DFT results

r2SCAN + SOC gives SrNb₃O₇N (space group No. 8) a r²SCAN energy gap with spin-orbit interaction of 1.97 eV.
r2SCAN meta-GGA gives Cd2Si2AsP3 (space group C2) (at 300 K) a phonon frequency at 50% of cumulative κ_lat (grain size 100 nm) of 54 cm⁻¹ and a phonon frequency at 90% of cumulative κ_lat (grain size 100 nm) of 176 cm⁻¹.
r2SCAN meta-GGA predicts that a (331) slab of full-Heusler Co₂VSi has a WF of 4.59 eV.
r2SCAN meta-GGA gives Pd3Au3In (space group R-3m) a volume-specific absorption cross-section σ_abs/V of a small sphere in H₂O (400–700 nm) of 22 μm²/μm³ and a volume-specific absorption cross-section σ_abs/V of a small sphere in H₂O (700–1350 nm) of 4.7 μm²/μm³.
EAM (force field) gives D022 TaPd₃ (space group No. 139) a frequency of the lowest Γ-point optical mode (negative values denote imaginary frequencies) of 98.15 cm⁻¹.
r2SCAN meta-GGA predicts that CePt₃B (space group No. 99) has a theoretical energy gap of 0.00 eV. When it is measured, the band gap is 0 eV (a metal, no gap).
r2SCAN + SOC predicts that W₂MoTe₄Se₂ (space group No. 156) (remark: The undoped crystal's own electrons and holes change the coefficient by 10 μV/K or more up to 10¹⁸ per cm³ at 300 K, up to 10¹⁹ at 600 K and up to 10²⁰ at 900 K, and the second set's often at heavier doping and lower temperature too. Those values, of which some even have their sign reversed, hang on the gap, and on giving electrons and holes the same relaxation time. r2SCAN usually makes a gap too narrow. HSE06 gives these bands a gap of 0.38 eV) has an undoped Seebeck coefficient at 600 K in the density-of-states scattering model of -46 μV/K and an undoped Seebeck coefficient at 900 K in the density-of-states scattering model of -76 μV/K.
r2SCAN+rVV10 predicts that KNpTe₂ (space group No. 166) has a NV (300 K) of 9.8e+18 per cm³, a separation of the two highest valence bands in the VBM spin channel of 0.10 eV and an energy distance to the opposite-spin VBM of 1.11 eV.